Simulation summary

We ran DFT-r2SCAN on Ba2SrCaPt (P4/mmm) and found that its abs. cross section per particle volume (small sphere in water, 400–700 nm) is 40 μm²/μm³ and its abs. cross section per particle volume (small sphere in water, 700–1350 nm) is 8.3 μm²/μm³. We ran DFT-r2SCAN on AgCuTi (P4/nmm) and found that its ħω_p (intraband, unscreened) is 3.81 eV, its minimum Drude plasma frequency over polarization directions is 3.33 eV, its lowest plasmon energy ħω_pl is 10.50 eV, its plasmonic figure of merit −ε′/ε″ at 633 nm is 0.48, its total solar absorptance of an opaque surface is 35 % and its fraction of daylight transmitted by a 10-nm-thick film is 19 %. We ran r2SCAN+rVV10 on C14H15BrN2O (P21) and found that its K0 is 10 GPa. We ran r2SCAN+rVV10 on InCdIBr4 (C2/m) and found that its distance to the convex hull is 127 meV atom⁻¹, its E_coh is 2.45 eV per atom, its calculated density is 4.05 g/cm^3 and its spin-orbit-corrected formation energy per atom is -0.821 eV per atom. When AuAg2TlBr8 (P-1) is calculated with r2SCAN+rVV10, the distance to the convex hull is 28 meV atom⁻¹, the E_coh is 2.41 eV per atom, the calculated density is 5.89 g/cm^3 and the spin-orbit-corrected formation energy per atom is -0.378 eV per atom. We ran DFT-r2SCAN on Sn2In3RhY3 (P-62m) and found that its plasma frequency is 2.85 eV, its root-mean-square Fermi velocity is 5.28 ×10⁵ m/s, its figure of merit ρ0λ is 32.7 ×10⁻¹⁶ Ω m², its ωp,min is 2.83 eV, its maximum Drude plasma frequency is 2.89 eV and its ρλ product along the best axis is 28.6 ×10⁻¹⁶ Ω m². When Al6Zr10O (P-31m) is calculated with DFT-r2SCAN, the K0 is 107 GPa. We ran DFT-r2SCAN on IrMn3Ta2 (R-3m) and found that its plasma frequency is 1.69 eV, its root-mean-square Fermi velocity is 1.37 ×10⁵ m/s, its figure of merit ρ0λ is 26.0 ×10⁻¹⁶ Ω m², its ωp,min is 1.65 eV, its maximum Drude plasma frequency is 1.76 eV and its ρλ product along the best axis is 24.2 ×10⁻¹⁶ Ω m². As measured, AuCsI4O12 (P-1) has a volume of 17.04 Å³/atom (293 K, diffraction). We ran DFT-r2SCAN on AuCsI4O12 (P-1) and found that its volume is 17.3 Å³ per atom. We ran DFT-HSE06 on WTa2Te2Se4 (P3m1) and found that its calculated electronic band gap is 0.00 eV. We ran DFT-r2SCAN on EuCa3Cl4F4 (P4mm) and found that its shear modulus of elasticity is 29 GPa and its elastic modulus is 75 GPa. We ran r2SCAN with HSE06 band edges on N on O's site in YSc3O6 (P21/m) (site 2e at 0.92 0.25 0.59) and found that its Ec − ε(3+/2+) is 3.98 eV, its ε(2+/1+) − Ev is 0.96 eV, its Ec − ε(2+/1+) is 3.31 eV, its ε(1+/0) − Ev is 1.60 eV and its Ec − ε(1+/0) is 2.67 eV. When Ni3Ge4 (C2/m) is calculated with DFT-r2SCAN, the volume is 14.0 Å³ per atom. We ran DFT-r2SCAN on Au6Mg5Sc (Immm) and found that its imaginary dielectric function ε2 (interband only) at 3 eV is 5.3 and its imaginary dielectric function ε2 (interband only) at 5 eV is 3.5. We ran r2SCAN+rVV10 with HSE06 band edges on a Pt vacancy (V_{Pt}) in PtOF2 (Pca21) (in equilibrium with the host's decomposition products) (remark: further charges may be stable) and found that its ΔEf(q = -1) with the Fermi energy at the VBM is 6.34 eV, its ΔEf(q = -2) with the Fermi energy at the VBM is 8.35 eV, its ΔEf(q = -3) with the Fermi energy at the VBM is 10.94 eV and its ΔEf(q = -4) with the Fermi energy at the VBM is 13.68 eV. When a (110)-oriented surface of rock-salt BaO (Fm-3m) (terminated by a half layer of BaO, with BaO beneath) is calculated with DFT-r2SCAN, the E_surf is 0.60 J/m2. We ran r2SCAN+rVV10 on Sn3SeS3 (P21/m) and found that its mean on-site interatomic force constant (IFC) for Sn is 105 N/m, its mean on-site interatomic force constant (IFC) for Se is 95 N/m and its mean on-site interatomic force constant (IFC) for S is 95 N/m. When Li5NiCl8 (Cmmm) is calculated with DFT-HSE06, the maximum absolute local magnetic moment on Ni (atomic-sphere integration) is 1.07 Bohr magnetons. We ran r2SCAN+rVV10 on Rh2Ba6AsI3 (C2/m) and found that its 5p orbital population per Ba atom (occupied states) is 6.0, its centroid of the occupied Ba 5p PDOS (E_VBM = 0) is -13.03 eV, its 4d orbital population per Rh atom (occupied states) is 9.2, its centroid of the occupied Rh 4d PDOS (E_VBM = 0) is -0.63 eV, its 4s orbital population per As atom (occupied states) is 1.8 and its centroid of the occupied As 4s PDOS (E_VBM = 0) is -8.61 eV. When Al2GaB2As5 (R3m) is calculated with DFT-HSE06, the volume is 19.0 Å³ per atom. We ran DFT-r2SCAN on AlGaF6 (R-3) (temperature: 300) and found that its lattice thermal conductivity κL in the c direction at 300 K from the phonon BTE with the r2SCAN functional is 15.38 W/(m K). We ran DFT-r2SCAN on AlZn3Mg4Sr2 (P-4m2) and found that its volume is 24.6 Å³ per atom. We ran r2SCAN+rVV10 shifted to the HSE06 gap on Rb3BAs2 (C2/c) and found that its calculated excess of the optical onset over the energy gap is 0.45 eV, its direct absorption edge (α = 10 μm⁻¹) is 2.69 eV, its direct optical absorption coefficient α at λ = 589 nm is 0.00 per μm and its maximum theoretical PV efficiency for a 0.5-micrometer-thick absorber (direct absorption only) is 9.1 %. We ran DFT-r2SCAN on La2O2(CO3) (C2/c) (at 300 K) and found that its CV is 2.08 MJ/(m³ K).